Calculated properties

We ran r2SCAN meta-GGA on Ba2LaFe3O8 (space group P4/mmm) and found that its antiferromagnetic ordering temperature is 651 K, its mean-field ordering temperature is 995 K, its Curie-Weiss temperature θCW is -1010 K, its width of the magnon spectrum is 120 meV, its maximum magnon velocity is 39 km s⁻¹ and its minimum magnon velocity v_min is 23 km s⁻¹. We ran r2SCAN+U on CoTa2O6 (space group No. 136) and found that its antiferromagnetic ordering temperature is 0.82 K, its mean-field ordering temperature is 11 K and its Curie-Weiss temperature θCW is -8.5 K. When CoTa2O6 (P42/mnm) is measured, the Néel temperature is 6.6 K. When perovskite NaMnF3 is calculated with r2SCAN+U, the antiferromagnetic ordering temperature is 62 K, the mean-field ordering temperature is 87 K, the Curie-Weiss temperature θCW is -87 K, the width of the magnon spectrum is 9.0 meV and the maximum magnon velocity is 3.3 km s⁻¹. In experiments on it, the Néel temperature is 67 K (orthorhombic) and the Curie-Weiss temperature is -117 K. We ran r2SCAN+U on Ca3MgMnO6 (space group No. 167) and found that its antiferromagnetic ordering temperature is 17 K, its mean-field ordering temperature is 25 K, its Curie-Weiss temperature θCW is -21 K, its width of the magnon spectrum is 4.7 meV, its maximum magnon velocity is 2.9 km s⁻¹ and its minimum magnon velocity v_min is 1.4 km s⁻¹. When NaBa4Ru3O12 (space group P63mc) is calculated with r2SCAN meta-GGA, the antiferromagnetic ordering temperature is 224 K, the mean-field ordering temperature is 471 K, the Curie-Weiss temperature θCW is -496 K, the width of the magnon spectrum is 116 meV, the maximum magnon velocity is 24 km s⁻¹ and the minimum magnon velocity v_min is 16 km s⁻¹. We ran r2SCAN+U on Rb3Co(NO3)Cl4 (space group No. 62) and found that its antiferromagnetic ordering temperature is 0.93 K, its mean-field ordering temperature is 1.3 K, its Curie-Weiss temperature θCW is -0.91 K, its width of the magnon spectrum is 0.26 meV, its maximum magnon velocity is 0.15 km s⁻¹ and its minimum magnon velocity v_min is 0.08 km s⁻¹. We ran r2SCAN meta-GGA on PbFCl-type GdOCl and found that its antiferromagnetic ordering temperature is 7.0 K, its mean-field ordering temperature is 13 K, its Curie-Weiss temperature θCW is -21 K, its width of the magnon spectrum is 0.99 meV and its maximum magnon velocity is 0.27 km s⁻¹. When NaAc3Mn2O9 (space group No. 164) is calculated with r2SCAN+U, the antiferromagnetic ordering temperature is 31 K, the mean-field ordering temperature is 59 K, the Curie-Weiss temperature θCW is -95 K, the width of the magnon spectrum is 9.9 meV, the maximum magnon velocity is 5.2 km s⁻¹ and the minimum magnon velocity v_min is 2.5 km s⁻¹. When Fr3CaMn2F9 (space group No. 164) is calculated with r2SCAN+U, the antiferromagnetic ordering temperature is 14 K, the mean-field ordering temperature is 32 K, the Curie-Weiss temperature θCW is -33 K, the width of the magnon spectrum is 3.3 meV, the maximum magnon velocity is 1.3 km s⁻¹ and the minimum magnon velocity v_min is 0.33 km s⁻¹. We ran r2SCAN+U+rVV10 on InTiI4 (space group No. 12) and found that its antiferromagnetic ordering temperature is 8.5 K, its mean-field ordering temperature is 41 K, its Curie-Weiss temperature θCW is 35 K, its width of the magnon spectrum is 45 meV and its maximum magnon velocity is 3.0 km s⁻¹. We ran r2SCAN+U on kotoite-type Ni3(BO3)2 and found that its antiferromagnetic ordering temperature is 25 K, its mean-field ordering temperature is 39 K, its Curie-Weiss temperature θCW is 2.5 K, its width of the magnon spectrum is 17 meV, its maximum magnon velocity is 2.8 km s⁻¹ and its minimum magnon velocity v_min is 2.3 km s⁻¹. As measured, it has a Néel temperature of 49 K (orthorhombic) and a Curie-Weiss temperature of -5 K (kotoite, polycrystal, magnetic susceptibility).